Computed values

| Compound | Space group | System | Theory | Cell volume per atom [Å3/atom] | experiment |
|---|---|---|---|---|---|
| InFr5Te4 | P-42m | - | r²SCAN+rVV10 | 57.4 | - |
| Ta4CP2N | P-3m1 | - | DFT (r2SCAN) | 13.4 | - |
| PtUGe | Imm2 | - | DFT (r2SCAN) | 20.1 | volume 19.49 Å³/atom (diffraction) |
| Li2CoCO7S | P2_1/m | - | r²SCAN+U | 11.4 | - |
| Sn3Ge3Se5Te | P4mm | - | PET-OMAD-S (machine-learned potential) | 24.9 | - |
| Mo3Cu | Pm-3n | - | DFT-PBEsol | 14.4 | - |
| TaSe2 | R-3m | - | SCAN+rVV10 | 22.5 | TaSe2 (P63/mmc): volume 21.58 Å³/atom (diffraction) |
| La2Ba2Se5 | Cmcm | - | r²SCAN+rVV10 | 33.5 | - |
| C6H9BrN2O6P2 | P-1 | - | r²SCAN+rVV10 | 10.7 | volume 10.99 Å³/atom (100 K, diffraction) |
| Mn3O4 | I4_1/amd | - | r²SCAN+U | 11.3 | volume 11.21 Å³/atom (diffraction) |
| GaIn2Te2Se | P-3m1 | +3% biaxial strain in the (11-20) plane | r²SCAN+SOC | 27.8 | - |
| Ga2ZnAu2Y | P-3m1 | - | DFT (r2SCAN) | 18.6 | - |
| PbCd2Se2Te | P3m1 | - | DFT-PBEsol | 25.8 | - |
| C11H11BrO2S | P-1 | - | r²SCAN+rVV10 | 10.5 | - |
| Th2CP | R-3m | - | DFT (r2SCAN) | 22.3 | - |
| CuAgIr4 | Amm2 | - | HISS | 14.0 | - |
| Zn2Rh3Sb | P-3m1 | - | r²SCAN-L | 14.8 | - |
| Zn2AgY | Fm-3m | - | DFT (r2SCAN) | 18.3 | - |
| MnCu2SiSe4 | Pmn2_1 | - | DFT (r2SCAN) | 21.7 | - |
| GaNi2Mg | P4/mmm | - | DFT (r2SCAN) | 12.8 | - |
| Al2Sc3Y3N8 | R3m | -1.5% uniaxial strain along [1-100] | PET-OMAD-S (machine-learned potential) | 11.5 | - |
| CuAg3Hg2Si2S8 | P1 | at 1 GPa | DFT (r2SCAN) | 21.2 | - |
| TlLa(CO3)2 | C2/c | - | DFT (r2SCAN) | 14.9 | - |
| Zn3Pt | P6_3/mmc | - | hybrid DFT (HSE06) | 14.3 | - |
| S5I2O18 | C2/c | - | r²SCAN+rVV10 | 14.0 | - |
| VAg2RbSe3S | P1 | - | DFT (r2SCAN) | 30.6 | - |
| Sc2Te3O9 | P6_3/m | - | DFT (r2SCAN) | 16.9 | Sc2Te3O9 (P21/c): volume 14.97 Å³/atom (298 K, diffraction) |
| Sn2Pt5Ag5 | Pmmm | - | SevenNet-0 (machine-learned potential) | 17.6 | - |
| chalcopyrite InCuSe2 | I-42d | - | vdW-DF3-opt2 | 24.8 | volume 24.30 Å³/atom (293 K, diffraction) |
| PtHfS4 | P-3m1 | -1% biaxial strain in the (0001) plane | r²SCAN+D3(BJ) | 20.3 | - |
| GdRh2B2C | I4/mmm | - | DFT (r2SCAN) | 12.4 | - |
| Al2Ga3As5 | I-4m2 | - | DFT (r2SCAN) | 22.8 | - |